{"formula": "β-gallia", "case": "Hf(Ga)–Cl(O) pair", "xc": "r2SCAN meta-GGA", "binding energy (positive if they attract) (Cl_O(+1) + Hf_Ga(+1) → Cl_O–Hf_Ga(+2)) [eV]": -0.87}
{"formula": "NaNi(SO₄)F·2H₂O", "sg": "P2₁/m", "xc": "r²SCAN+U and HSE06", "electronic permittivity": 2.38, "ionic permittivity": 3.87, "refractive index": 1.54, "birefringence": 0.042, "reflectance below the gap": 0.046, "electronic polarisability [Å³ per formula unit]": 10.0}
{"formula": "Li₂Nb(PO₄)₂", "sg": "Pnnm", "xc": "r²SCAN shifted to the HSE06 gap", "calculated onset above band gap [eV]": 0.10, "onset of direct absorption at 10 per μm [eV]": 3.50, "direct absorption at 589 nm [per μm]": 0.00, "efficiency of an ideal solar cell 0.5 μm thick by direct absorption [%]": 9.6}
{"formula": "YTiN₂", "sg": "R-3m", "xc": "r2SCAN meta-GGA", "volume [Å³/atom]": 11.7}
{"formula": "InVF₃", "sg": "C2/m", "xc": "HSE06 hybrid DFT", "sizes of the largest moments within atomic spheres (V) [μB]": 2.19}
{"formula": "SmAlO3", "sg": "Pnma", "xc": "rVV10", "lattice constant a [Å]": 5.368, "lattice constant b [Å]": 7.570, "lattice constant c [Å]": 5.349, "expt.": "a = 5.29, b = 7.474, c = 5.291 Å (diffraction, on the paper's own axes)"}
{"formula": "CaSb₂F₈", "sg": "C2/m", "xc": "r²SCAN and r²SCAN+rVV10", "electronic permittivity": 2.58, "ionic permittivity": 10.4, "refractive index": 1.61, "birefringence": 0.085, "reflectance below the gap": 0.054, "electronic polarisability [Å³ per formula unit]": 14.0}
{"formula": "Rb₃BiV₂O₈", "sg": "P-3m1", "xc": "r2SCAN meta-GGA", "electron density of states mass [m_e]": 9.3, "effective density of conduction states at 300 K [per cm³]": 7.1e+20, "distance to the next conduction band [eV]": 0.00, "hole mass [m_e]": 12, "hole density of states mass [m_e]": 12, "effective density of valence states at 300 K [per cm³]": 1e+21}
{"formula": "NaGeNbO₅", "sg": "P2₁/c", "xc": "r2SCAN meta-GGA", "mean Bader basin volume (Na) [Å³]": 8.8, "mean Bader basin volume (Ge) [Å³]": 7.8, "mean Bader basin volume (Nb) [Å³]": 9.0, "mean Bader basin volume (O) [Å³]": 15.5}
{"formula": "Mg2ScPaS6", "sg": "R3", "xc": "r2SCAN meta-GGA", "energy above hull [meV/atom]": 49, "cohesive energy [eV/atom]": 4.95, "density [g/cm³]": 3.90, "formation energy with spin-orbit coupling [eV/atom]": -1.801}
{"formula": "Ca₂NbWO₆", "sg": "P2₁/c", "xc": "HSE06 hybrid DFT", "electronic permittivity": 7.29, "refractive index": 2.70, "birefringence": 0.059, "reflectance below the gap": 0.211, "electronic polarisability [Å³ per formula unit]": 19.8}
{"formula": "Sr₆SnO₈", "sg": "Fm-3m", "case": "Li(Sr)", "xc": "r²SCAN with HSE06 band edges", "remark": "further charges may be stable", "emission width at 300 K (electron capture at charge 0) [eV]": 0.63}
{"formula": "LiCuP₃O₉", "sg": "P-1", "xc": "r²SCAN+U", "magnetisation [T]": 0.069}
{"formula": "BaGa₂As₂O₇", "sg": "R32", "xc": "r2SCAN meta-GGA", "highest polar longitudinal frequency [cm-1]": 989}
{"formula": "Ni₂AlB₃", "sg": "P6₃/mmc", "xc": "r2SCAN meta-GGA", "calculated band gap [eV]": 0.00}
{"formula": "YPd₂Ge₂", "sg": "I4/mmm", "xc": "GAM", "lowest optical phonon at the zone centre (negative if imaginary) [cm⁻¹]": 102.0}